Q: What does r2SCAN+SOC give for ScTiAg8 in P4/m?
A: The formation enthalpy is -0.07 eV atom⁻¹.

Q: What does r²SCAN give for tetragonal InPS4 in I-4, tetragonal?
A: The ab-plane hole mass is 1.2 m_e and the hole mass parallel to the c-axis is 0.82 m_e.

Q: What does r²SCAN give for tetragonal Ag8Se in I4/mmm, tetragonal?
A: The principal EFG component Vzz at the Se site is -7.37 ×10²¹ V/m² and the Se quadrupolar asymmetry parameter ηQ is 0.00.

Q: What does r²SCAN give for cubic MgHfRuPt in F-43m, cubic?
A: The modulus of rigidity is 91.0 GPa, the elastic modulus is 234 GPa, the Poisson's ratio ν is 0.28, the calculated density is 12.8 g cm⁻³, the bulk modulus under hydrostatic loading is 179 GPa and the universal anisotropy index A^U is 0.01.

Task: estimate the r²SCAN result for monoclinic Hf5TiC6 in C2/m, monoclinic.
Answer: small-sphere absorption in water over the 400–700 nm range 15 μm²/μm³ and small-sphere absorption in water over the 700–1350 nm range 6.7 μm²/μm³

Task: estimate the r2SCAN+rVV10 result for Fm-3m TbAs(100) on Fm-3m NdSb(100).
Answer: ideal work of separation 0.708 J/m², shortest interatomic distance across the interface 3.11 angstrom and interfacial contact potential 0.00862 eV

Task: estimate the r²SCAN result for tetragonal Ti2VGa in P42/mmc, tetragonal.
Answer: PDOS(EF) of titanium 3d orbitals per eV per atom of Ti 1.36, PDOS(EF) of vanadium 3d orbitals per eV per atom of V 0.89, PDOS(EF) of gallium 4s orbitals per eV per atom of Ga 0.017 and PDOS(EF) of gallium 4p orbitals per eV per atom of Ga 0.27

Task: estimate the r2SCAN+U shifted to the HSE06 gap result for rhombohedral BaMn3(CO3)4 in R32, rhombohedral.
Answer: long-wavelength refractive index 1.71, electronic dielectric constant 2.93, refractive index at a wavelength of 589 nm 1.73, birefringence in the long-wavelength limit 0.171, birefringence (λ = 589 nm) 0.182 and Abbe number 50

Q: What does r²SCAN give for ilmenite-type LiAsO3?
A: The V/N is 9.5 Å^3/atom.
In the lab, LiAsO3 (R-3) shows a volume of 9.48 Å³/atom (diffraction).

Task: estimate the r²SCAN result for wurtz-stannite Li2CdSiS4 (remark: signs depend on the cell's orientation).
Answer: d15 coefficient -9.5 pC/N, d24 coefficient -9.4 pC/N, d31 coefficient -2.1 pC/N, d32 coefficient -5.5 pC/N and d33 coefficient 6.8 pC/N

Task: estimate the r²SCAN result for monoclinic SrCaN2 in C2/m, monoclinic.
Answer: r.m.s. amplitude of vibration of nitrogen parallel to the a axis at 298 K 0.109 angstrom, RMS atomic displacement (N, b axis, 298 K) 0.105 angstrom and rms vibrational amplitude of nitrogen in the c direction at 298 K 0.101 angstrom

Q: What does r²SCAN give for orthorhombic SrPtCd in Pnma, orthorhombic?
A: The spin polarization P of the electric current (P < 0 for minority spin) is 0.00 %, the minimum plasma energy ħω_p over all directions is 3.77 eV, the ωp (maximum over directions) is 4.29 eV, the resistivity–mean free path product is 21.3 10⁻¹⁶ Ω m², the minimum ρλ over the transport axes is 18.8 10⁻¹⁶ Ω m² and the resistivity × electron MFP, worst axis is 24.3 10⁻¹⁶ Ω m².